According to r²SCAN, orthorhombic Sc3GeN (Cmcm) has a plasma energy (a) of 5.2 eV, a plasma energy (b) of 2.2 eV and a plasma energy (c) of 1.4 eV.

At the r2SCAN+rVV10 level, monoclinic C11H13NO (P21) shows an elastic constant (C46) of -0.4 GPa.

At the phonons at Γ and the response to a field (r2SCAN+rVV10) level, tetragonal TlInSe2 (thallium indium selenide) (I4/mcm) shows a static permittivity, as AMSET was given it of 29.1 and a polar phonon's effective energy of 12 meV.

According to r²SCAN, TiNbN2 (P63/mmc) (remark: the magnetic order is undecided) has a magnetic moment of 0.04 μB per atom.

According to r2SCAN with HSE06 band edges, a sulfur vacancy (V_S) in cubic Zn3MgS4 (P-43m) has a zero phonon line (electron capture at charge +1) of 1.87 eV, a mean phonon energy (electron capture at charge +1) of 17 meV and a classical barrier to nonradiative capture (electron capture at charge +1) of 0.09 eV.

At the r2SCAN+rVV10 level, monoclinic C12H9CoO4 (C2/c) shows a volume of 9.0 Å³ per atom.

According to r2SCAN+U+rVV10, triclinic MoAg2CsCl8 (P-1) has a states at the Fermi level per eV per atom of its element (Ag 4d) of 0.51, a states at the Fermi level per eV per atom of its element (Mo 4d) of 0.098 and a states at the Fermi level per eV per atom of its element (Cl 3p) of 0.19.

At the r²SCAN level, tetragonal AlGaMgO4 (P4122) (remark: signs depend on the cell's orientation) shows an electrons' part of the Pockels coefficient (r41) of 0.00 pm/V.

According to r2SCAN+rVV10, Rb2Pd2NpSe4 (C2/m) has a mean Bader charge (Rb) of 0.79 e, a mean Bader charge (Pd) of 0.02 e, a mean Bader charge (Np) of 1.84 e and a mean Bader charge (Se) of -0.86 e.

According to r²SCAN, Au8InSb2 (P-1) has a quadrupole coupling size (Sb) of 94.8 MHz and a highest NQR line (Sb) of 28.0 MHz.

According to r²SCAN, the Ti3P-type Ta3Si (100) surface has a surface energy of 2.94 J/m².

At the r²SCAN level, the monoclinic InPt2SrSb (100) surface (P21/m) (d_slab = 9.4 Å) shows a calculated band gap of 0.00 eV.

According to r2SCAN+rVV10, a film of CdAs2 (100) on InBO3 (10-14) has a work of separation of 0.72 J/m², a shortest distance across of 2.22 Å and an interface dipole of -0.48 eV.

At the r2SCAN+rVV10 level, monoclinic BiLa6As3P2 (C2/m) shows a band centre from the Fermi level (filled shells, Bi 6p) of -1.45 eV, an electrons per atom (filled shells, As 4s) of 1.5, a band centre from the Fermi level (filled shells, As 4s) of -9.67 eV, an electrons per atom (filled shells, As 4p) of 3.9, a band centre from the Fermi level (filled shells, As 4p) of -1.71 eV and an electrons per atom (filled shells, P 3p) of 4.0.

At the r2SCAN+rVV10 shifted to the HSE06 gap level, orthorhombic UScCsSe5 (Cmcm) shows a refractive index at long wavelengths of 2.48, an electronic permittivity of 6.15, a refractive index at 589 nm of 2.71, a birefringence at long wavelengths of 0.161, a birefringence at 589 nm of 0.252 and an onset of direct absorption at 1 per μm of 2.21 eV.

Measurements on ScYO3 (cubic sesquioxide, Ia-3) find a thermal conductivity of 4.1 W/(m K) (single crystal, undoped). At the r²SCAN level, ScYO3 (R-3) shows a lowest optical phonon at the zone centre (negative if imaginary) of 168.2 cm⁻¹, a mean lattice thermal conductivity at 300 K of 9.670 W/(m K), a lattice thermal conductivity across the c axis at 300 K of 9.683 W/(m K), a lattice thermal conductivity along the c axis at 300 K of 9.644 W/(m K) and a mean lattice thermal conductivity at 300 K with a single isotope of each element of 9.672 W/(m K).

At the HSE06 with spin–orbit coupling level, free carriers (electrons) in trigonal CdHgS2 (P3m1) shows a highest power factor over relaxation time (300 K) of 1.3 ×10¹⁰ W/(m K² s), a highest power factor over relaxation time (600 K) of 3.6 ×10¹⁰ W/(m K² s) and a highest power factor over relaxation time (900 K) of 6.6 ×10¹⁰ W/(m K² s).

At the HISS level, tetragonal AlAuNb (I4mm) shows a calculated band gap of 0.00 eV.

When GeS2 (P21/c) is measured, the formation enthalpy is -125 kJ/mol (at 298 K, by fluorine bomb calorimetry). At the vdW-DF-cx level, hexagonal GeS2 (germanium disulphide) (P63mc) shows a formation energy of -0.29 eV per atom.

According to r²SCAN, trigonal Ba2H3I (P-3m1) has a static dielectric constant of 10.7.

According to optB86b-vdW, monoclinic Hf2N2AtBr (C2/c) (remark: doubtful: it includes the strain energy of another functional's geometry) has an energy of mixing from HfNAt and HfNBr in the Pmmn structure of -3.793 meV/atom.

According to r²SCAN, orthorhombic SrCeO3 (strontium cerium oxide) (Pnma) (temperature: 300 K) has a median free path (heat carriers) of 32 nm, a median speed (heat carriers) of 2.8 km/s and a median lifetime (heat carriers) of 7.4 ps.

According to SCAN, Y3CuSi2Al3 (P-62m) (on the lattice of Y3CuGa2Al3) has a density of states within about 0.2 eV of the Fermi level of 0.453 states/eV per atom.

At the r²SCAN level, CdHPO3 (R-3) shows a mean on site force constant (Cd) of 130 N/m, a mean on site force constant (H) of 155 N/m, a mean on site force constant (P) of 960 N/m and a mean on site force constant (O) of 328 N/m.

At the HSE06 with spin–orbit coupling level, holes in triclinic TaSeO5 (P1) (remark: The holes are so heavy that they may hop rather than move in bands, which the calculation assumes) shows a Seebeck coefficient at 300 K (doping 1e+18 per cm³) of 728 μV/K, a Seebeck coefficient at 300 K (doping 1e+19 per cm³) of 530 μV/K, a Seebeck coefficient at 300 K (doping 1e+20 per cm³) of 332 μV/K and a Seebeck coefficient at 300 K (doping 1e+21 per cm³) of 143 μV/K.

According to r²SCAN, the cubic SmKB12 (111) surface (Fm-3m) has a surface energy of 2.01 J/m².

At the HSE06 level, Pb on Al's site in amorphous LaAlO3 (remark: this method failed its lab check; a learned potential made the glass) shows a standard deviation over sites of the transition level above valence band (+1/0) of 0.21 eV, a standard deviation over sites of the transition level above valence band (0/-1) of 0.20 eV and a standard deviation over sites of the transition level above valence band (+1/-1) of 0.17 eV.

At the rigid-ion Morse (force field) level, orthorhombic SnSiO4 (Cmmm) (-1% strain applied along the [001] axis) shows an energy relative to the unstrained cell of 0.982 meV/atom and a uniaxial stress, positive in tension of -3.149 GPa.

At the r2SCAN+rVV10 level, tetragonal CeTeCl (P4/nmm) (temperature: 300 K) shows a lattice thermal conductivity (a) of 4.3 W/(m K), a lattice thermal conductivity (b) of 4.3 W/(m K) and a lattice thermal conductivity (c) of 3.2 W/(m K).

According to r²SCAN, monoclinic CrTe5 (P2/m) has a bulk modulus of 30 GPa.

According to r2SCAN+rVV10, a neutral Al vacancy in chalcopyrite InAlAs2 (I-42d) (Al-rich) has a formation energy of 4.47 eV.

At the DD-RSH-CAM level, Li on Ca's site in rhombohedral Ca3SiO5 (R3m) (site 9b at 0.18 0.82 0.55) (remark: further charges may be stable; The perfect crystal gains by a distortion that a defect or a carrier set off in another calculation, so it is probably unstable at 0 K, and these numbers are for the undistorted form) shows a transition level above valence band (0/-1) of 2.27 eV and a transition level below conduction band (0/-1) of 4.40 eV.